DFT results

Q: What does DFT (PBEsol) give for SrAuIn₂Ge (space group I4mm) (+1% uniaxial strain along [110], other dimensions held)?
A: The calculated VBM–CBM gap is 0.00 eV.

Q: What does r2SCAN meta-GGA give for La₃MgPt₈ (space group R3m)?
A: The Drude plasma energy ħΩ_p is 3.03 eV, the Fermi velocity vF (rms) is 4.02 ×10⁵ m/s, the resistivity–mean free path product (ρλ) is 22.7 ×10⁻¹⁶ Ω m², the lowest plasma frequency ωp is 2.84 eV, the maximum plasma frequency is 3.12 eV and the product of bulk resistivity and mean free path (ρ0λ) along the optimal axis is 20.7 ×10⁻¹⁶ Ω m².

Task: estimate the r²SCAN with HSE06 band edges result for a titanium-on-strontium antisite defect in Sr₂TiO(PO₄)₂ (space group Cc) (site 4a at 0 0.38 0.5) (remark: further charges may be stable).
Answer: PL band width W(300 K) for hole capture by the +1 state 0.73 eV

Task: estimate the SCAN result for Ag₃HgSe₂ (space group R32).
Answer: near-Fermi-level density of states (DOS, window half-width ≈ 0.2 eV) 0.163 states/eV per atom

Q: What does HSE06 hybrid DFT give for Al₂TiN₃ (space group Cmmm)?
A: The calculated VBM–CBM gap is 0.00 eV.

Q: What does r2SCAN meta-GGA give for Zr₅B₂Te (space group I4/mcm)?
A: The zirconium 4d density of states at the Fermi energy per eV per zirconium atom is 1.05, the boron 2p density of states at the Fermi energy per eV per boron atom is 0.17, the tellurium 5s density of states at the Fermi energy per eV per tellurium atom is 0.016 and the tellurium 5p density of states at the Fermi energy per eV per tellurium atom is 0.067.

Task: estimate the HSE06 hybrid DFT result for CuPS₃ (space group P4₂/mnm) (+3.6% uniaxial strain along [001]).
Answer: calculated VBM–CBM gap 2.22 eV
Experimentally, unstrained CuPS3 (P42/mnm) has a band gap of 2.2 eV (298 K, UV-vis diffuse reflectance).

Task: estimate the r2SCAN meta-GGA result for Y₃Fe₈Co (space group R3̄m).
Answer: magnetic polarization J 1.18 T and spin polarization P at the Fermi energy -48 %

Task: estimate the r2SCAN meta-GGA result for ZrPd₄In₃ (space group P4/mmm).
Answer: ΔEf -0.64 eV atom⁻¹

Q: What does MACE-MPA-0 (machine-learned potential) give for rutile VO₂ (+2.25% shear strain between [110] and [001])?
A: The E(ε) − E(0) is 1.396 meV atom⁻¹ and the τ is 1.915 GPa.

Q: What does r2SCAN meta-GGA give for Zr₂Mn₃Ge (space group C2/m)?
A: The magnetic polarization J is 0.20 T and the spin polarization P at the Fermi energy is -18 %.

Q: What does r2SCAN meta-GGA give for NaCoZnH6 (space group P312)?
A: The ΔEf is -0.13 eV atom⁻¹.